At the DFT-r2SCAN level, CaCu₃Pt₄O₁₂ (space group Im3̄) shows a net magnetic moment μ of 0.00 μ_B/atom.
According to r²SCAN+U, Rb₂K₃PuO₆ (space group C2/m) has a net magnetic moment μ of 0.08 μ_B/atom.
At the DFT-r2SCAN level, Zr₄CoC₂ (space group Cmcm) shows a net magnetic moment μ of 0.00 μ_B/atom.
According to DFT-r2SCAN, La2TiZnSb2O2 (space group P-4m2) has a net magnetic moment μ of 0.00 μ_B/atom.
According to r²SCAN+U, AgCu₃O₂ (space group I4₁32) has a net magnetic moment μ of 0.00 μ_B/atom.
At the r²SCAN+rVV10 level, EuUI₆ (space group C2/c) shows a net magnetic moment μ of 1.12 μ_B/atom.
According to DFT-r2SCAN, Zr2AlSi2 (space group P4/mbm) has a net magnetic moment μ of 0.00 μ_B/atom.
At the DFT-r2SCAN level, CoGaRhS₄ (space group P4₁22) shows a net magnetic moment μ of 0.14 μ_B/atom.
According to DFT-r2SCAN, AgV₂O₆ (space group C2/c) has a net magnetic moment μ of 0.00 μ_B/atom.
At the DFT-r2SCAN level, NaCrPaS₄ (space group Imma) shows a net magnetic moment μ of 0.57 μ_B/atom.
At the vdW-DF3-opt2 level, B19 TiPt (space group Pmma) shows a net magnetic moment μ of 0.00 μ_B/atom.
At the r²SCAN+rVV10 level, hexagonal BaZrSe₃ shows a net magnetic moment μ of 0.00 μ_B/atom.
According to DFT-r2SCAN, BaSn₂P₂ (space group R3̄m) has a net magnetic moment μ of 0.00 μ_B/atom.
According to DFT-r2SCAN, Pb₂EuAtF₅ (space group P4/nmm) has a net magnetic moment μ of 0.78 μ_B/atom.
At the r²SCAN+U level, Fe₂V₂O₇ (space group C2/c) shows a net magnetic moment μ of 0.00 μ_B/atom.
According to DFT-r2SCAN, Mn₂Pt₃Ga (space group C2/m) has a net magnetic moment μ of 0.72 μ_B/atom.
According to DFT-r2SCAN, Sr3GeO (space group R-3) (remark: the magnetic order is undecided) has a net magnetic moment μ of 0.00 μ_B/atom.
At the r²SCAN+U level, Rb3CuCd2F9 (space group C2/m) shows a net magnetic moment μ of 0.00 μ_B/atom.
At the DFT-r2SCAN level, TiZn₃ (space group Pmmn) shows a net magnetic moment μ of 0.00 μ_B/atom.
At the DFT-r2SCAN level, L21 Co₂TiGa shows a net magnetic moment μ of 0.00 μ_B/atom. When it is measured, the saturation moment per atom is 0.1875 μB.
At the vdW-DF-C09 level, the (100) surface of KMnTe2 (space group I-4m2) (10.7 Å film) shows a net magnetic moment μ of 0.94 μ_B/atom.
At the r²SCAN+rVV10 level, C₁₃H₁₆ClCuN₃O₃ (space group P1̄) shows a net magnetic moment μ of 0.00 μ_B/atom.
At the DFT-PBEsol level, YMn₂Ga₂ (space group I4/mmm) (remark: not the ground state) shows a net magnetic moment μ of 0.91 μ_B/atom.
At the DFT-r2SCAN level, Zr₂MnFe₃ (space group P6₃/mmc) shows a net magnetic moment μ of 1.22 μ_B/atom.
At the DFT-PBEsol level, FeRhCo₂ (space group I4̄m2) shows a net magnetic moment μ of 1.50 μ_B/atom.
At the PBEsol+U level, ZnCrP2O7 (space group P1) shows a net magnetic moment μ of 0.36 μ_B/atom.
According to r²SCAN+U, Co₂P₂O₇ (space group P1̄) has a net magnetic moment μ of 0.00 μ_B/atom.
At the DFT-HSE06 level, BeAlB (space group F4̄3m) shows a net magnetic moment μ of 0.00 μ_B/atom.
According to DFT-r2SCAN, Nb₄O₅ (space group P4₂/nmc) has a net magnetic moment μ of 0.00 μ_B/atom.
At the revTPSS level, Cs₂LiCrH₆ (space group P3̄m1) (ferromagnetic (101̄1) planes stacked antiferromagnetically) shows a net magnetic moment μ of 0.00 μ_B/atom.
At the r²SCAN+U level, Sr₆Mn₂Fe₂O₁₃ (space group Pc) (remark: the magnetic order is undecided) shows a net magnetic moment μ of 0.48 μ_B/atom.
At the HSEsol level, Heusler Ru₂MnSi (remark: in its own antiferromagnetic order) shows a net magnetic moment μ of 0.00 μ_B/atom.